DFT results

compound	symmetry	system	method	remark	result	measured
Pt6TaV	Cmmm	-	PBEsol	-	lowest Γ-point phonon frequency excluding acoustic modes (imaginary reported as negative) 60.45 cm⁻¹	-
PbTe3	Im-3m	-	r²SCAN+rVV10	-	intraband plasma frequency 7.31 eV; rms band velocity at the Fermi level 14.9 ×10⁵ m/s; ρ0 × λ 13.9 ×10⁻¹⁶ Ω m²	-
ordered W0.5Mo0.5TeSe	P-6m2	W_Mo, in the growth limit that most favours this defect	r²SCAN+rVV10 with HSE06 band edges	-	E_form (EF at midgap) 0.10 eV	-
CHfSZr	P-3m1	neutral V_C (next to 6 Hf), supercell of 32 atoms	PBEsol	-	electronic DOS in a window of about ±0.4 eV centered on the Fermi energy 0.313 states/eV per atom	-
Rh4Ru (01-15) surface	R-3m	-	r2SCAN	-	surface energy σ 2.33 J m-2	-
NbO8P2Pb	C2/m	keeping the BaNbP2O8 lattice	WC	doubtful: a missing or small moment may come from starting with too little spin, or none	electronic DOS in a window of about ±0.4 eV centered on the Fermi energy 0.436 states/eV per atom	-
alpha-BeCl2	-	-	HSEsol	-	cell volume per atom 25.7 Å3/atom	volume = 22.58 Å³/atom (diffraction)
ScRhIrAl	F-43m	-	r2SCAN	metallic, and in good metals electrons carry most of the heat	ratio of bulk modulus to shear modulus 1.85; longitudinal wave velocity 5.73 km s⁻¹; vt 3.21 km s⁻¹; vm 3.58 km s⁻¹; Debye temperature 433 K; κ_min 1.1 W/mK	-
ScAgAs2	P4/nmm	-	PET-OMat-S (machine-learned potential)	without LO-TO splitting	highest-frequency Γ mode without LO–TO splitting 201 cm⁻¹	-
U2SnN2	I4/mmm	-	r2SCAN	-	cell volume per atom 19.3 Å3/atom	-
HgYb	Pm-3m	-	r2SCAN	-	intraband plasma frequency 4.72 eV; rms band velocity at the Fermi level 4.82 ×10⁵ m/s; ρ0 × λ 12.1 ×10⁻¹⁶ Ω m²	-
IrNb3Pt2	P4/mmm	-	r²SCAN-L	doubtful: it includes the strain energy of another functional's geometry	ΔEf -0.61 eV per atom	-
Ga3B3As4Bi2	P3m1	on the lattice of Ga3B3As4Sb2	rSCAN	-	electronic DOS in a window of about ±0.4 eV centered on the Fermi energy 0.137 states/eV per atom	-
CdNaPS4	I-4	-	r²SCAN+rVV10 shifted to the HSE06 gap	-	refractive index at 589 nm (E ⊥ c) 2.16; refractive index nc at 589 nm 2.06	-
BaPd2SbSn	P4/nmm	-	r2SCAN	-	density of states at the Fermi level 0.51 per eV per atom	-
AuLa2LiO2Se2	P-4m2	-	r²SCAN+D3(BJ)-ATM	-	lowest Γ-point phonon frequency excluding acoustic modes (imaginary reported as negative) 23.18 cm⁻¹; orientationally averaged electronic relative permittivity εr,∞ 6.852; long-wavelength index of refraction (isotropic average) 2.618	-
F6FeGaLi	P4_2nm	-	r²SCAN+U	-	mean Li Bader volume 3.0 Å³; mean Fe Bader volume 9.6 Å³; mean Ga Bader volume 6.5 Å³; mean F Bader volume 13.3 Å³	-
quadruple perovskite BiMn7O12	Cm	-	r²SCAN+U	-	volume dependence of the magnetic moment, ∂ln m/∂ln V 0.09; bulk modulus B 166 GPa	-
Sb2Sn2Te5	P-3m1	-	r²SCAN+SOC	The undoped crystal's own electrons and holes change the coefficient by 10 μV/K or more up to 10¹⁸ per cm³ at 300 K, up to 10¹⁹ at 600 K and up to 10²⁰ at 900 K, and the second set's often at heavier doping and lower temperature too. Those values hang on the gap, and on giving electrons and holes the same relaxation time. r2SCAN usually makes a gap too narrow. HSE06 gives these bands a gap of 0.15 eV	thermoelectric power of the undoped crystal at 300 K with density-of-states scattering 31 uV/K; thermoelectric power of the undoped crystal at 600 K with density-of-states scattering 24 uV/K	-
Ga7BN8	Cm	Ga on N's site, site 4b at 0.08 0.28 0.53	r²SCAN with HSE06 band edges	further charges may be stable	300 K emission peak width (FWHM) for capture of a VBM hole by the +1 charge state 0.54 eV	-
Li8O6Ta	P-1	-	r2SCAN	-	mean Li Bader volume 2.9 Å³; mean Ta Bader volume 10.8 Å³; mean O Bader volume 16.0 Å³	-
ordered Sr0.5Ca0.5RuSi2	Pm	-	r2SCAN	-	volume-normalised absorption cross-section of a small spherical particle in water over 400–700 nm 15 μm²/μm³; volume-normalised absorption cross-section of a small spherical particle in water over 700–1350 nm 8.9 μm²/μm³	-
As2CoCr	P-3m1	-	r2SCAN	-	nearest-neighbour bond length d(Co–As) 2.41 angstrom; nearest-neighbour bond length d(Cr–As) 2.56 angstrom	-
half-Heusler DyPtSb	-	As_Sb, in the growth limit that most favours this defect	r²SCAN with HSE06 band edges	-	formation energy at the VBM for charge state 0 0.40 eV	-